Task: estimate the r2SCAN+D3(BJ) result for rhombohedral TiTa2VC3 in No. 160.
Answer: V/N 11.4 Å³ per atom

Q: What does r²SCAN give for monoclinic NbWCN in No. 6?
A: The V/N is 10.7 Å³ per atom.

Task: estimate the PET-OMAD-S (machine-learned potential) result for orthorhombic Ca2SnTe3 in No. 71 (uniaxial strain ε = -1% along [010]).
Answer: V/N 31.1 Å³ per atom

Q: What does HSE06+D3 give for tetragonal SiH8 in No. 119 (1 GPa)?
A: The V/N is 9.9 Å³ per atom.

Q: What does PBEsol give for hexagonal KGaSi in No. 194?
A: The V/N is 26.6 Å³ per atom.

Task: estimate the r²SCAN result for FeCo2 in I4/mmm.
Answer: V/N 11.1 Å³ per atom

Q: What does PBEsol give for Ti5CrSe6 in P-31m?
A: The V/N is 16.5 Å³ per atom.

Task: estimate the vdW-DF2 result for rock-salt SnTe.
Answer: V/N 37.1 Å³ per atom
As measured, it has a volume of 31.11 Å³/atom (diffraction).

Q: What does MS1 give for cubic MgTiRhGa in No. 216?
A: The V/N is 15.0 Å³ per atom.

Task: estimate the r2SCAN+rVV10 result for monoclinic Ba2Cd3In in No. 8.
Answer: V/N 31.4 Å³ per atom

Q: What does r²SCAN give for rhombohedral Ti36N43 in No. 146?
A: The V/N is 10.2 Å³ per atom.

Q: What does RPBE give for Magnéli phase V5O9 in P-1?
A: The V/N is 10.4 Å³ per atom.
Measurements on it find a volume of 10.00 Å³/atom (diffraction).

Task: estimate the PET-OMat-S (machine-learned potential) result for tetragonal Mg2Sc2Cu in No. 139.
Answer: V/N 20.9 Å³ per atom

Q: What does PBEsol give for orthorhombic ReZrSe4 in No. 65?
A: The V/N is 23.2 Å³ per atom.

Task: estimate the r²SCAN result for monoclinic Zr32N43 in No. 12.
Answer: V/N 13.6 Å³ per atom

Q: What does PBEsol give for Mg2Si in Pnma (-1.6% uniaxial strain along [001])?
A: The V/N is 19.2 Å³ per atom.
In experiments on unstrained Mg2Si (Fm-3m), the volume is 21.34 Å³/atom (diffraction).

Q: What does r²SCAN give for Nb9VO25 in I-4?
A: The V/N is 13.6 Å³ per atom.

Q: What does r2SCAN+rVV10 give for rhombohedral Pb2PoS in No. 166?
A: The V/N is 30.9 Å³ per atom.

Task: estimate the PBEsol result for tetragonal ordered Mg0.25Zn0.75Te in No. 115.
Answer: V/N 29.2 Å³ per atom

Task: estimate the WC result for B1 NaCl (biaxial ε∥ = +2.4%, (110) plane).
Answer: V/N 22.8 Å³ per atom
In the lab, unstrained NaCl (Fm-3m) shows a volume of 22.43 Å³/atom (diffraction).

Task: estimate the r2SCAN+rVV10 result for monoclinic C13H7Cl2F4Hg2NO2 in No. 4.
Answer: V/N 12.2 Å³ per atom

Task: estimate the PBEsol result for trigonal MgYAu2Cd2 in No. 164 (biaxial ε∥ = +1.5%, (0001) plane).
Answer: V/N 20.9 Å³ per atom

Q: What does PET-OMat-S+D3(BJ) (machine-learned potential) give for tetragonal ordered CaS0.5Se0.5 in No. 123?
A: The V/N is 23.9 Å³ per atom.

Q: What does PBEsol give for cubic Cs2NaRuC6N6 in No. 225?
A: The V/N is 21.7 Å³ per atom.